{"compound": "Sn₃Se₄", "space_group": "No. 166", "system": "2D sheet, 2-layer", "method": "HSE06", "remark": "doubtful", "work function φ [eV]": 5.18}
{"compound": "Ag₄Cu₃F₁₀ (001)", "space_group": "No. 139", "system": "outermost layer AgF, subsurface CuF₂ and Ag", "method": "r2SCAN", "work function φ [eV]": 4.63}
{"compound": "C14 NbMn₂ (0001)", "system": "outermost layer Nb, subsurface Mn", "method": "r2SCAN", "work function φ [eV]": 4.26}
{"compound": "ZnMn2Te4", "space_group": "Fd-3m", "system": "(111) surface, ending in half a plane of Mn over Zn", "method": "r²SCAN+rVV10", "work function φ [eV]": 4.43}
{"compound": "BaMg2PtAg", "space_group": "I4mm", "system": "(101) surface, ending in Mg over Ag", "method": "r2SCAN", "work function φ [eV]": 3.53}
{"compound": "VMoRu (001)", "space_group": "No. 129", "system": "9.2-Å-thick slab", "method": "SOGGA", "work function φ [eV]": 4.11}
{"compound": "U₃Si₂C₂ (001)", "space_group": "No. 139", "system": "outermost layer U, subsurface Si, U and C", "method": "r2SCAN", "work function φ [eV]": 3.30}
{"compound": "C14 Laves phase NbCo₂ (0001)", "system": "outermost layer 3 Co, subsurface Nb", "method": "r2SCAN", "work function φ [eV]": 4.89}
{"compound": "RhCo₃Ni₂ (112̄0)", "space_group": "No. 156", "system": "5.1-Å-thick slab", "method": "vdW-DF-C09", "work function φ [eV]": 4.37}
{"compound": "1T-PdSe₂", "system": "2D sheet, 4-layer", "method": "r²SCAN+rVV10", "work function φ [eV]": 5.35, "experiment": "PdSe2 (puckered pentagonal layered, Pbca): work function = 4.88 eV (film, 20 layers, Kelvin probe force microscopy)"}
{"compound": "Sc3GaC", "space_group": "Pm-3m", "system": "(110) surface", "method": "r2SCAN", "work function φ [eV]": 2.40}
{"compound": "MnP-type NiGe (111)", "system": "without spin polarization", "method": "r2SCAN", "work function φ [eV]": 4.66}
{"compound": "Fe₂Co₃Al (131)", "space_group": "No. 65", "method": "r2SCAN", "work function φ [eV]": 4.85}
{"compound": "RhNbO4", "space_group": "P2/c", "system": "(001) surface, 7.7 Å film", "method": "vdW-DF-cx", "work function φ [eV]": 5.64}
{"compound": "CaPd₂As₂ (103)", "space_group": "No. 139", "system": "outermost layer Pd, subsurface As", "method": "r2SCAN", "work function φ [eV]": 4.05}
{"compound": "bcc Cr (311)", "system": "6.4-Å-thick slab", "method": "HSE06", "work function φ [eV]": 4.18, "experiment": "Cr (Im-3m): work function = 4.4 eV (polycrystal, preferred literature value)"}